DFT results

According to r²SCAN, orthorhombic CrMgO4 [Cmcm] (temperature: 300 K) has a lattice thermal conductivity of 9.6 W/(m K), an isotopically pure lattice thermal conductivity of 9.7 W/(m K), a lattice thermal conductivity in 100 nm grains of 7.1 W/(m K), a lattice thermal diffusivity of 4.0 mm²/s, an isochoric heat capacity of 2.43 MJ/(m³ K) and a heat capacity weighted anharmonic linewidth percent of frequency of 1.5.
At the r²SCAN level, hexagonal AgLa3SiS7 [P63] (temperature: 300 K) shows a lattice thermal conductivity of 2.3 W/(m K), an isotopically pure lattice thermal conductivity of 2.3 W/(m K), a lattice thermal conductivity in 100 nm grains of 1.7 W/(m K), a lattice thermal diffusivity of 1.4 mm²/s, an isochoric heat capacity of 1.62 MJ/(m³ K) and a heat capacity weighted anharmonic linewidth percent of frequency of 2.0.
At the r²SCAN level, monoclinic CaPO3 [P21/c] (temperature: 300 K) shows a lattice thermal conductivity (a) of 5.5 W/(m K), a lattice thermal conductivity (b) of 2.7 W/(m K) and a lattice thermal conductivity (c) of 4.3 W/(m K).
According to r²SCAN, cubic Ga3In2La3O12 [Ia-3d] (temperature: 600 K) has a lattice thermal conductivity of 3.8 W/(m K), an isotopically pure lattice thermal conductivity of 4.0 W/(m K), a lattice thermal conductivity in 100 nm grains of 2.6 W/(m K), a lattice thermal diffusivity of 1.3 mm²/s, an isochoric heat capacity of 2.85 MJ/(m³ K) and a heat capacity weighted anharmonic linewidth percent of frequency of 3.4.
At the r²SCAN level, orthorhombic ZnMgNI [Pnma] (temperature: 300 K) shows a lattice thermal conductivity of 2.6 W/(m K), an isotopically pure lattice thermal conductivity of 2.7 W/(m K), a lattice thermal conductivity in 100 nm grains of 2.1 W/(m K), a lattice thermal diffusivity of 1.6 mm²/s, an isochoric heat capacity of 1.68 MJ/(m³ K) and a heat capacity weighted anharmonic linewidth percent of frequency of 2.7.
At the r²SCAN level, trigonal GaZnAgF6 [P-31c] (temperature: 300 K) shows a lattice thermal conductivity of 1.6 W/(m K), an isotopically pure lattice thermal conductivity of 1.6 W/(m K), a lattice thermal conductivity in 100 nm grains of 1.5 W/(m K), a lattice thermal diffusivity of 0.62 mm²/s, an isochoric heat capacity of 2.61 MJ/(m³ K) and a heat capacity weighted anharmonic linewidth percent of frequency of 4.5.
According to r2SCAN+rVV10, GaS [R-3m] (at 300 K) has a lattice thermal conductivity (a) of 34 W/(m K), a lattice thermal conductivity (b) of 34 W/(m K) and a lattice thermal conductivity (c) of 2.8 W/(m K). In experiments on GaS (P63/mmc), the thermal conductivity is 10 W/(m K) (single crystal, in the basal plane, 295 K, steady-state heat flow).
At the r²SCAN level, monoclinic MoDyO4Cl [C2/m] (temperature: 300 K) shows a lattice thermal conductivity (a) of 1.9 W/(m K), a lattice thermal conductivity (b) of 1.8 W/(m K) and a lattice thermal conductivity (c) of 2.2 W/(m K).